Within r²SCAN, RhSbO4 [P21/c] is found to have a constant-volume heat capacity at 50 K of 10.2 J/(mol K), a constant-volume heat capacity at 100 K of 39.0 J/(mol K), a constant-volume heat capacity at 200 K of 81.6 J/(mol K), a constant-volume heat capacity at 298 K of 106.8 J/(mol K), a constant-volume heat capacity at 600 K of 135.6 J/(mol K) and a constant-volume heat capacity at 1000 K of 144.6 J/(mol K).

amorphous FeCoNbP (atomic ratio Fe:Co:Nb:P = 59:18:16:7) was studied in r²SCAN (remark: a learned potential made the glass), where its phonon contribution to the entropy at 300 K equals 3.60 k_B per atom and its zero-point energy equals 36.5 meV per atom.

Sr2MgPd4Sb3 [P-4m2] was studied in r²SCAN, where its energy above the convex hull equals 2 meV per atom, its atomisation energy per atom equals 3.79 eV/atom, its electronic DOS g(EF) equals 0.42 per eV per atom, its Sommerfeld constant without mass enhancement equals 9.9 mJ/(mol K²), its crystallographic density Dx equals 7.21 g/cc and its DFT+SOC formation energy equals -0.856 eV/atom.

Within PET-OMAD-S (machine-learned potential), cubic Sc2C [Fd-3m] is found to have a minimum optical phonon frequency ω_min at the Γ point (imaginary modes negative) of 172.1 cm⁻¹, an average linear thermal expansion coefficient at 300 K of 7.469 ppm/K, an average Grüneisen parameter at 300 K of 0.840, a Cp(300 K) of 62.61 J/(mol K) and an entropy at 298.15 K of 62.79 J/(mol K).

Sc4IrZn2Ga [R-3m] was studied in r²SCAN, where its energy above the convex hull equals 0.0 meV per atom, its atomisation energy per atom equals 4.32 eV/atom, its electronic DOS g(EF) equals 0.50 per eV per atom, its Sommerfeld constant without mass enhancement equals 9.36 mJ/(mol K²), its crystallographic density Dx equals 6.64 g/cc and its DFT+SOC formation energy equals -0.691 eV/atom.

MgIn2Ga4 [Cmmm] was studied in r²SCAN, where its energy above the convex hull equals 86 meV per atom, its atomisation energy per atom equals 2.54 eV/atom, its electronic DOS g(EF) equals 0.36 per eV per atom, its Sommerfeld constant without mass enhancement equals 5.88 mJ/(mol K²) and its crystallographic density Dx equals 6.16 g/cc.

Within PBEsol+DMFT, VRuIrGa [F-43m] is found to have an electronic specific heat coefficient of 19.960 mJ/(mol K²).

Within r²SCAN, trigonal Eu2H3Br [P-3m1] is found to have a constant-volume heat capacity at 50 K of 45.0 J/(mol K), a constant-volume heat capacity at 100 K of 65.4 J/(mol K), a constant-volume heat capacity at 200 K of 81.6 J/(mol K), a constant-volume heat capacity at 298 K of 97.2 J/(mol K), a constant-volume heat capacity at 600 K of 128.4 J/(mol K) and a constant-volume heat capacity at 1000 K of 141.0 J/(mol K).

monoclinic LaAgMgTe3 [P2_1/m] was studied in r²SCAN+rVV10, where its constant-volume heat capacity at 50 K equals 75.6 J/(mol K), its constant-volume heat capacity at 100 K equals 120.6 J/(mol K), its constant-volume heat capacity at 200 K equals 141.0 J/(mol K), its constant-volume heat capacity at 298 K equals 145.8 J/(mol K), its constant-volume heat capacity at 600 K equals 148.8 J/(mol K) and its constant-volume heat capacity at 1000 K equals 149.4 J/(mol K).

Within r²SCAN+rVV10, TbFe(CN)6·4H2O [Cmcm] is found to have a vib. entropy (50 K) of 39 J/(mol K), a vib. entropy (100 K) of 125 J/(mol K), a vib. entropy (200 K) of 294 J/(mol K), a vib. entropy (298 K) of 434 J/(mol K), a vib. entropy (600 K) of 741 J/(mol K) and a vib. entropy (1000 K) of 1004 J/(mol K).

monoclinic Nb2MoTe6 [C2/m] was studied in r²SCAN+rVV10, where its energy above the convex hull equals 33 meV per atom, its atomisation energy per atom equals 4.28 eV/atom, its electronic DOS g(EF) equals 0.30 per eV per atom, its Sommerfeld constant without mass enhancement equals 6.30 mJ/(mol K²), its crystallographic density Dx equals 7.18 g/cc and its DFT+SOC formation energy equals -0.430 eV/atom.

TaCr2 [P63/mmc] was studied in r²SCAN, where its energy above the convex hull equals 72 meV per atom, its atomisation energy per atom equals 4.91 eV/atom, its electronic DOS g(EF) equals 0.76 per eV per atom, its Sommerfeld constant without mass enhancement equals 5.40 mJ/(mol K²), its crystallographic density Dx equals 11.53 g/cc and its DFT+SOC formation energy equals 0.064 eV/atom. In the lab, it shows a density of 11.2 g/cm³ (C14). In the lab, TaCr2 (Fd-3m) shows a formation enthalpy of -26.99 kJ/mol (298 K, heat capacity combined with earlier thermochemical measurements).